DFT results

BaMgAuAg (space group R3m) / DFT (PBEsol) / DOS near EF (about ±0.4 eV) 0.485 states/eV per atom
MnIr (space group Pmma) / DFT (r2SCAN) / mean atomic volume 13.7 Å^3/atom [observed: MnIr (P4/mmm): volume = 13.53 Å³/atom (diffraction)]
C8H8INO4S (space group P-1) / r2SCAN+rVV10 / E_form -0.33 eV atom⁻¹
AgGaS2 (101) covered by Ge3N4 (10-10) / r2SCAN+rVV10 with HSE06 band edges / VBO (film relative to the substrate) -0.804 eV / CBO (film relative to the substrate) 0.748 eV